Compound  Symmetry  System  experimental value  Theory  Remark  Highest Γ-point phonon frequency [cm^-1]
CuAuS4  P2/c, no. 13  -  -  r2SCAN  without LO-TO splitting  463
YGa3  Pm-3m, no. 221  -  -  rev-vdW-DF2  without LO-TO splitting  194
CaYCuGa  F-43m  -  -  HSEsol  without LO-TO splitting  209
ZrSSe  P-3m1, no. 164  -  -  r2SCAN+D3(BJ)  without LO-TO splitting  330
W3Rh  Fm-3m  -  -  PET-OMat-S (machine-learned potential)  without LO-TO splitting  169
Hf3ZrCN3  Immm, no. 71  -  -  PET-MAD-S 1.6 (machine-learned potential)  without LO-TO splitting  582
SrNiTeO6  P312, no. 149  ε_biax = +1.2% in the (0001) plane  -  r2SCAN  without LO-TO splitting  695
BeLiVO4  I-4, no. 82  -  -  r2SCAN+D3(BJ)  without LO-TO splitting  893
ordered Rb2S0.5Se0.5  P4/mmm, no. 123  ε_biax = +0.5% in the (001) plane  -  HSE03+SOC  without LO-TO splitting  153
Hf4O5  I4/m  -  -  PET-OMat-S (machine-learned potential)  without LO-TO splitting  479
Ca6SSe3Te2  C2/m, no. 12  -  -  PBEsol  without LO-TO splitting  252
CuAu-ordered CuAlSe2  -  +0.8% uniaxial deformation along [110]  -  PET-MAD-S 1.6+D3(BJ) (machine-learned potential)  without LO-TO splitting  388
Ru2Al3  I4/mmm  -1% uniaxial strain along [100]  -  PET-OMat-S (machine-learned potential)  without LO-TO splitting  384
CaMg2Hg2  I4/mmm, no. 139  -  -  PET-MAD-S 1.6 (machine-learned potential)  without LO-TO splitting  265
AgGeTaO5  C2/c, no. 15  -  -  r2SCAN  without LO-TO splitting  942
MoPd12  Im-3, no. 204  -  -  PET-OMat-S (machine-learned potential)  without LO-TO splitting  210
LaIn(PO4)2  P-3  -  -  r2SCAN  has imaginary modes; without LO-TO splitting  1114
NaCuGaBO4  I-4, no. 82  -  -  HSE06  without LO-TO splitting  895
Eu2CdAsSb  Cmc21, no. 36  -  -  PET-OMat-S (machine-learned potential)  without LO-TO splitting  162
ZnO  -  -  highest zone-centre phonon 551.7 cm⁻¹ (single crystal, 10 K, inelastic neutron scattering)  rigid-ion Morse (force field)  without LO-TO splitting  658
Ca2Au  Cmce  +0.5% uniaxial strain along [100]  -  HSE06  without LO-TO splitting  174
Co2GaGe2  P-3m1, no. 164  -  -  HSEsol  without LO-TO splitting  325
Bi3ScO6  P21/c  -  -  r2SCAN  without LO-TO splitting  558
CaAuMnSi2  I-4m2, no. 119  -  -  MACE-MPA-0 (machine-learned potential)  without LO-TO splitting  325